cadmium phosphide CdP<sub>15</sub> (space group P-1, no. 2) by r2SCAN+rVV10 -> volume per atom 20.1 Å³/atom
Bi10O12(SeO4)3 (space group C2), N on O's site, site 4c at 0.17 0.74 0.97 by r2SCAN with HSE06 band edges -> zero-phonon line energy E<sub>ZPL</sub> for capture of an electron by the defect with charge 0 2.68 eV, Franck–Condon shift for electron capture at charge 0 0.77 eV, average vibrational quantum for electron capture by a centre of charge 0 58 meV, lower-bound Huang-Rhys factor for capture of an electron by the defect with charge 0 13.2, classical ΔE<sub>b</sub> for nonradiative electron capture at charge 0 1.19 eV, PL peak position for radiative electron capture by the 0 charge state 1.91 eV
beta-Ba<sub>2</sub>TiO<sub>4</sub>, fluorine on the oxygen site, site 4e at 0.28 0.01 0.57 by HSE (remark: further charges may be stable) -> full width at half maximum of the emission band at room temperature for hole capture at charge 0 0.78 eV
manganese tin selenide Mn<sub>2</sub>SnSe<sub>4</sub> (space group Pnma, no. 62), at 300 K by r2SCAN+rVV10 -> κ<sub>L</sub> 1.2 W m⁻¹ K⁻¹, κ<sub>L</sub> (isotopically pure) 1.3 W m⁻¹ K⁻¹, κ<sub>L</sub> at 100 nm grain size 0.97 W m⁻¹ K⁻¹, lattice thermal diffusivity 0.76 mm²/s, isochoric heat capacity Cv 1.63 MJ/(m³ K), C<sub>v</sub>-weighted anharmonic phonon linewidth as % of frequency 3.7
Ca5Au4Ge (space group P4/mmm) by r²SCAN -> volume per atom 23.5 Å³/atom
tetragonal B2 Cu1 Rh5 Sc2 (space group P4/mbm, tetragonal) by r²SCAN -> D<sub>calc</sub> 8.84 g/cm3
Ba<sub>9</sub>Ge<sub>4</sub>O (space group I4/m, no. 87) by r²SCAN -> modulus of rigidity 15.4 GPa, elastic modulus (E) 38.8 GPa, Poisson's ratio (μ) 0.26, D<sub>calc</sub> 5.03 g/cm3, modulus of hydrostatic compression 26.3 GPa, A^U 0.15
Ti<sub>2</sub>VAl<sub>3</sub> intermetallic (space group Cmmm, no. 65), (0 1 0) surface plane, terminated by TiAl over VAl by r²SCAN -> on-site magnetic moment μ of the outermost Ti atoms 0.98 μB, on-site magnetic moment μ of the outermost V atoms 1.50 μB
Ca<sub>3</sub>Ag<sub>2</sub>Al<sub>9</sub> intermetallic (space group Immm, no. 71) by r²SCAN (remark: metallic, and in good metals electrons carry most of the heat) -> K/μ 1.33, compressional wave velocity 6.24 km s⁻¹, transverse acoustic velocity 3.82 km s⁻¹, average speed of sound 4.22 km s⁻¹, Θ<sub>D</sub> 463 K, minimum lattice thermal conductivity κ<sub>min</sub> 1.0 W m⁻¹ K⁻¹
Cu2In (space group R3m) by HSE -> volume per atom 16.1 Å³/atom
PbBi<sub>2</sub>Te<sub>2</sub>Se<sub>2</sub> (space group P2/m, no. 10), +1.5% uniaxial strain along [100] by revTPSS -> conduction-band effective mass 0.25 m_e
Ba<sub>2</sub>GeP<sub>2</sub> (space group P2<sub>1</sub>/c, no. 14), at 300 K by r2SCAN+rVV10 -> phonon thermal conductivity along the a axis 2.1 W m⁻¹ K⁻¹, lattice contribution to the b-axis thermal conductivity 2.3 W m⁻¹ K⁻¹, c-axis phonon thermal conductivity k<sub>ph</sub> 2.4 W m⁻¹ K⁻¹
β-V2O5 (space group P21/m), -1% biaxial strain in the (001) plane by rev-vdW-DF2 -> calculated bandgap 1.49 eV [measured: unstrained V2O5 (orthorhombic layered (Pmmn)): optical gap 2.3 eV (single crystal, 300 K, transmission EELS)]
Ni<sub>4</sub>PdPt<sub>3</sub> intermetallic (space group P4/mmm, no. 123) by r²SCAN -> real part of the dielectric function at 633 nm -14, imaginary permittivity ε″ at 633 nm 18
MoS2 (space group P63/mmc), (0001) surface, ending in S over Mo by r2SCAN+rVV10 -> surface energy σ 0.13 J m-2
BaLaCoNbO6 (space group P1) by r2SCAN+U shifted to the HSE06 gap -> photon energy hν at the 1 per micron onset of direct absorption 3.98 eV, calculated absorption onset relative to the band gap 0.28 eV, photon energy hν at the 10 per micron onset of direct absorption 4.40 eV, direct absorption coefficient at 589 nm 0.00 per μm, limiting efficiency of a 0.5-micrometre-thick solar cell based on the direct absorption spectrum 0.0 %
MgVBe<sub>2</sub> intermetallic (space group P2/m, no. 10) by r²SCAN -> largest local moment 1.61 μB, net magnetization 0.00 T, unsigned degree of spin polarisation at E<sub>F</sub> 0.00 %
SrAu<sub>2</sub>Al<sub>2</sub> intermetallic (space group P4/nmm, no. 129) by MACE-MPA-0 (machine-learned potential) -> volume per atom 21.8 Å³/atom
molybdenum cobalt phosphide MoCoP (space group Pnma, no. 62), (1 0 0) surface plane, terminated by Mo over Co by r²SCAN -> outward relaxation of surface Mo atoms relative to the slab center -0.28 Å
C7H7Cl2CuNO (space group P-1) by r2SCAN+rVV10 -> mean Bader effective charge Q<sub>B</sub> of N -1.31 e, mean Bader effective charge Q<sub>B</sub> of H 0.11 e, mean Bader effective charge Q<sub>B</sub> of Cu 1.07 e, mean Bader effective charge Q<sub>B</sub> of C 0.27 e, mean Bader effective charge Q<sub>B</sub> of O -1.17 e, mean Bader effective charge Q<sub>B</sub> of Cl -0.62 e
TiNb4V (space group P-1) by r²SCAN -> elastic modulus c<sub>11</sub> 176 GPa, elastic modulus c<sub>12</sub> 114 GPa, elastic modulus c<sub>13</sub> 99.5 GPa, elastic modulus c<sub>22</sub> 194 GPa, elastic modulus c<sub>23</sub> 125 GPa, elastic modulus c<sub>33</sub> 171 GPa
Ba3In2P4 (space group C2/c), P on In's site by HSE -> charge-state transition level (+2/0) referenced to the VBM 0.61 eV, charge-state transition level (+2/0) under the CBM 1.21 eV, charge-state transition level (0/−2) referenced to the VBM 1.44 eV, charge-state transition level (0/−2) under the CBM 0.38 eV
amorphous Hf<sub>19.4</sub>La<sub>13.2</sub>Al<sub>6.2</sub>O<sub>48.4</sub>N<sub>12.9</sub> by r2SCAN+rVV10 (remark: a learned potential made the glass) -> minimum thermal conductivity at room temperature (Cahill-Pohl model) 0.84 W m⁻¹ K⁻¹, high-T Cahill-Watson-Pohl minimum thermal conductivity 0.92 W m⁻¹ K⁻¹, compressional wave velocity 4.80 km s⁻¹, transverse sound velocity v<sub>t</sub> 2.43 km s⁻¹
Sr<sub>2</sub>Fe<sub>2</sub>OSe<sub>2</sub>F<sub>2</sub> (space group I4/mmm, no. 139), at 12 GPa by PET-OMat-S (machine-learned potential) (remark: without LO-TO splitting) -> highest optical phonon frequency at Γ 544 cm-1
Ag2ZnSiSe4 (space group I-4) by r²SCAN -> constant-volume temperature coefficient of the bandgap at room temperature -0.18 meV/K, fixed-lattice el-ph contribution to ΔE<sub>g</sub>(ZPR) -62 meV, constant-volume vibrational band-gap renormalisation at room temperature -89 meV
Ga<sub>2</sub>Al<sub>4</sub>N<sub>3</sub>As<sub>3</sub> (space group P3m1, no. 156), +1.6% uniaxial strain along [1-100], other dimensions held by PET-OMAD-S (machine-learned potential) -> ΔE vs. the undeformed cell 1.664 meV per atom, σ (uniaxial, tension positive) 2.026 GPa
lanthanum copper tungsten oxide LaCuW<sub>2</sub>O<sub>8</sub> (space group P-1, no. 2), electrons as charge carriers by HSE06+SOC -> highest power factor normalised by the relaxation time at room temperature 9.6 ×10¹⁰ W/(m K² s), highest power factor normalised by the relaxation time at 600 K 19 ×10¹⁰ W/(m K² s), highest power factor normalised by the relaxation time at 900 K 23 ×10¹⁰ W/(m K² s)
MoCo<sub>2</sub> intermetallic (space group Cmcm, no. 63) by GGA-PBEsol -> lowest zone-centre optic mode frequency (negative when imaginary) 127.3 cm-1
YBiO4 (space group P21/c) by r²SCAN -> n(Y 4d) per atom summed over filled states 1.1, mean energy of the filled yttrium 4d states measured from the valence band edge -2.10 eV, n(Bi 6s) per atom summed over filled states 1.0, mean energy of the filled bismuth 6s states measured from the valence band edge -8.52 eV, n(Bi 6p) per atom summed over filled states 1.1, mean energy of the filled bismuth 6p states measured from the valence band edge -3.78 eV
potassium carbide K<sub>2</sub>C<sub>2</sub> (space group I4<sub>1</sub>/acd, no. 142) by r²SCAN -> pressure coefficient of the band gap dE_g/dP -11.9 meV/GPa, calculated dE_g/d ln V 0.25 eV, calculated volume deformation potential of the minimum direct band gap 0.05 eV, modulus of hydrostatic compression 20.7 GPa
Ni2IrB (space group Cmcm) by r²SCAN -> ⟨V<sub>Bader</sub>⟩(Ni) 9.4 Å^3, ⟨V<sub>Bader</sub>⟩(Ir) 15.5 Å^3, ⟨V<sub>Bader</sub>⟩(B) 6.4 Å^3
InP0.111Sb0.889 (space group F-43m), random alloy by HSE -> calculated bandgap 0.38 eV